First-principles data

monoclinic KCN5O2 (Cc)
functional: DFT-r2SCAN
volume: 14 Å³ per atom

monoclinic C19H11NO2 (Pc)
functional: r2SCAN+rVV10
volume: 10 Å³ per atom

InN0.977Sb0.023 (P63mc), random alloy
functional: DFT-r2SCAN
volume: 16 Å³ per atom

TlGa4AlP6 (P3m1)
functional: GFN1-xTB (tight binding)
volume: 24 Å³ per atom

KI (Fm-3m)
functional: DFT (LDA)
volume: 40 Å³ per atom
experimental value: volume 44.09 Å³/atom (diffraction)

AuTaO4 (Pmma)
functional: DFT-r2SCAN
volume: 14 Å³ per atom

VPt4Ge3 (I4/mmm)
functional: DFT-PBEsol
volume: 15 Å³ per atom

tetragonal VTi2Sc (P4/mmm)
functional: DFT-r2SCAN
volume: 19 Å³ per atom

monoclinic AlFe2Si (P2_1)
functional: DFT-r2SCAN
volume: 12 Å³ per atom

LaCuOTe (P4/nmm)
functional: PET-OMat-S (machine-learned potential)
volume: 21 Å³ per atom

tetragonal Mo2W2Ta (I4/mmm)
functional: DFT-r2SCAN
volume: 16 Å³ per atom

tetragonal AlRu2Ta2 (P4/mbm)
functional: DFT-PBEsol
volume: 16 Å³ per atom

tetragonal AlGaIrRh (P4mm)
functional: DFT-r2SCAN
volume: 13 Å³ per atom

Sc2Zn2O5 (P-3m1)
functional: SevenNet-l3i5 (machine-learned potential)
volume: 12 Å³ per atom

orthorhombic AgCo2Zr2 (Immm)
functional: DFT-PBEsol
volume: 16 Å³ per atom

monoclinic ZnHg2S3 (Pc)
functional: r2SCAN+rVV10
volume: 23 Å³ per atom

tetragonal SnLa3N2 (I4/mmm), under 1 GPa
functional: DFT-r2SCAN
volume: 24 Å³ per atom

monoclinic V3GaO8 (Cm)
functional: r2SCAN+U
volume: 11 Å³ per atom

cubic CoMgY4 (F-43m)
functional: DFT-r2SCAN
volume: 27 Å³ per atom

monoclinic tellurium pentoxide (P2_1)
functional: DFT-r2SCAN
volume: 14 Å³ per atom
experimental value: volume 13.85 Å³/atom (diffraction)

tetragonal TaCuAg2Te4 (P-42m)
functional: DFT-HSE06
volume: 32 Å³ per atom

Sb2Se2Te (R3m)
functional: rev-vdW-DF2
volume: 29 Å³ per atom
experimental value: volume 28.79 Å³/atom (diffraction)

monoclinic SnSi3Ge2N8 (Pm)
functional: HSEsol+SOC
volume: 12 Å³ per atom

triclinic FeIBr (P-1)
functional: r2SCAN+U+rVV10
volume: 33 Å³ per atom

YFe4Al8 (I4/mmm)
functional: DFT-r2SCAN
volume: 15 Å³ per atom

trigonal MoTiC (P31m)
functional: WC
volume: 12 Å³ per atom

orthorhombic Ni3Mn2Rh3Fe8 (Amm2)
functional: DFT-PBEsol
remark: doubtful
volume: 11 Å³ per atom

trigonal Cd2Au2YMg (P-3m1), +1.5% isotropic strain within the (0001) plane
functional: DFT (LDA)
volume: 20 Å³ per atom

orthorhombic CdSrBaAsP (Cmc2_1)
functional: r2SCAN+rVV10
volume: 29 Å³ per atom

hexagonal Al3IrNb2 (P6_3/mmc)
functional: DFT-PBEsol
volume: 15 Å³ per atom

tetragonal Zn2LaGe (P4/mmm)
functional: DFT-r2SCAN
volume: 22 Å³ per atom

tetragonal PdMgLaGe2 (I-4m2)
functional: DFT-r2SCAN
volume: 20 Å³ per atom